Simulation summary

Tb₃ONSe₂ (space group C2/m) by r²SCAN -> rms displacement along one axis at 298 K (Tb) 0.072 Å, rms displacement along one axis at 298 K (O) 0.078 Å, rms displacement along one axis at 298 K (N) 0.078 Å, rms displacement along one axis at 298 K (Se) 0.090 Å
Pt2Ge3Se5 (space group R-3m), at 3 GPa by MACE-MPA-0 (machine-learned potential) -> volume 20.2 Å³/atom
Hf₂MoO₆(011̄) surface (space group P1̄), top layer O, then O and Hf₂MoO₂, from the bulk band edges by HSE06 -> surface electron affinity 4.55 eV
Ba3RhAs3 (space group F-43m) by r²SCAN (remark: the magnetic order is undecided) -> largest atomic moment 0.20 μB, magnetisation 0.02 T, size of the spin polarisation at Fermi level 89 %, lead of parallel spins over the best other order 2 meV per magnetic atom
LaCoBi₂ (space group P4/nmm) by EV93 -> magnetic moment 0.27 μB/atom
FeTaNb₂Se₁₀ (space group Pm) by r²SCAN+rVV10 -> mean Bader basin volume (Fe) 11.2 Å³, mean Bader basin volume (Ta) 13.3 Å³, mean Bader basin volume (Nb) 12.8 Å³, mean Bader basin volume (Se) 25.9 Å³
Au(111) on top of SnO₂(100) (rutile structure) by r²SCAN+rVV10 -> spacing 2.07 Å
NbWMo₂Si₈ (space group Pmmm) by optB88-vdW -> density of states within about 0.4 eV of the Fermi level 0.235 states/eV per atom
MgGaIO6 (space group P-31c) by r²SCAN -> energy above hull 0.0 meV/atom, cohesive energy 3.97 eV/atom, density 5.35 g/cm³, formation energy with spin-orbit coupling -1.417 eV/atom
C18H18N2S2 (space group Cc) by HSE06 -> computed band gap 3.74 eV
CdHg₂ZnTe₂S₂ (space group Cm) by PBEsol -> bulk modulus 51 GPa
AgNO₃ (space group R3c), Cuᵢ center, chemical potentials set by the host's decomposition products by r²SCAN with HSE06 band edges (remark: further charges may be stable) -> formation energy with Fermi level at valence band top (charge +1) 1.05 eV
CdMoN₂ (space group P6₃mc) by RPA@r²SCAN -> formation energy -0.05 eV/atom
nitromagnesite (Mg(NO₃)₂·6H₂O) by r²SCAN+rVV10 -> gap slope with pressure 12.6 meV/GPa, computed gap slope with log volume -0.27 eV, computed least direct gap slope with log volume -0.57 eV, hydrostatic bulk modulus 21.8 GPa
Cs₂Li₃I₅(001) surface (space group C2/m), top layer half a plane of Li, then I by r²SCAN+rVV10 -> tensile surface stress averaged over directions -0.1 N/m
La2O2(CO3) (space group C2/c) by r²SCAN -> rms displacement along one axis at 298 K (La) 0.070 Å, rms displacement along one axis at 298 K (C) 0.084 Å, rms displacement along one axis at 298 K (O) 0.104 Å
Mg2ZnGa8 (space group P4/mmm) by r²SCAN -> resistivity times mean free path along worst axis 10.4 ×10⁻¹⁶ Ω m²
SrSnBi₂ (space group P4/mmm) by r²SCAN+rVV10 -> states at the Fermi level 0.55 per eV per atom
NaCa₃RuO₆ (space group R3̄c) by r²SCAN and HSE06 -> electronic permittivity 4.33, ionic permittivity 11.8, refractive index 2.08, birefringence 0.072, reflectance below the gap 0.123, electronic polarisability 17.1 Å³ per formula unit
PdAgGa₂ (space group P2₁/m) by r²SCAN -> volume 16.6 Å³/atom
MnCo₂Al (space group Fm3̄m), under biaxial strain of -0.8% in the (001) plane by WC -> magnetic moment 1.01 μB/atom [experiment: unstrained MnCo2Al (Fm-3m): saturation moment per atom 0.99 μB (polycrystal, 5 K, SQUID magnetometry)]
Zr4CoPdP2 (space group Pm) by r²SCAN -> formation energy -1.01 eV/atom
SnGeSi₄C₄ (space group Cm) by r²SCAN -> lattice constant a 17.38 Å, lattice constant b 3.261 Å, lattice constant c 4.786 Å, density 4.470 g/cm³, mean distance to the nearest neighbour 1.962 Å, β of the conventional cell 105.5 °
WNi14Zn (space group P4/mmm) by r²SCAN -> electrons per atom (filled shells, W 5d) 5.1, band centre from the Fermi level (filled shells, W 5d) -3.75 eV, electrons per atom (filled shells, Ni 3d) 8.8, band centre from the Fermi level (filled shells, Ni 3d) -2.22 eV, electrons per atom (filled shells, Zn 3d) 10, band centre from the Fermi level (filled shells, Zn 3d) -7.36 eV
Sc₂Cu₅Zn₁₂ (space group R3̄m) by r²SCAN -> unscreened plasma energy of free electrons 4.45 eV, least unscreened plasma energy over polarisations 4.16 eV, lowest plasmon 12.92 eV, plasmonic quality −ε1/ε2 at 633 nm 0.71, sunlight absorbed by an opaque piece 32 %, daylight through a 10 nm film 36 %
Bi14Mo5O36 (space group C2), (100) surface, ending in O over Bi, from the bulk band edges by r²SCAN -> surface ionization energy 6.40 eV
LaNi₅Cu₇ (space group Imm2) by r²SCAN -> width of hyperbolic range 0.00 eV, mean interband ε2 from 800 to 2500 nm 46
SrRhO₃(011) surface (space group Pnma) by r²SCAN -> surface energy 1.29 J/m2
Y₅ScAg₆ (space group Cmmm) by r²SCAN -> interband ε2 (3 eV) 5.8, interband ε2 (5 eV) 5.5
spinel ZnIn₂O₄, p-type conduction by HSE06 with spin–orbit coupling -> highest power factor over relaxation time (300 K) 39 ×10¹⁰ W/(m K² s), highest power factor over relaxation time (600 K) 46 ×10¹⁰ W/(m K² s), highest power factor over relaxation time (900 K) 50 ×10¹⁰ W/(m K² s)
LaSeF (space group P-6m2) by r²SCAN -> electronic permittivity 5.81, ionic permittivity 11.4, refractive index 2.41, birefringence 0.098, reflectance below the gap 0.171, electronic polarisability 9.44 Å³ per formula unit
HfZrTiNi₂Pd₂As₄ (space group Pm) by r²SCAN -> field gradient Vzz (Hf) 11.8 ×10²¹ V/m², field gradient's asymmetry (Hf) 0.71, quadrupole coupling size (Hf) 961 MHz, highest NQR line (Hf) 195 MHz, field gradient Vzz (Zr) -3.97 ×10²¹ V/m², field gradient's asymmetry (Zr) 0.37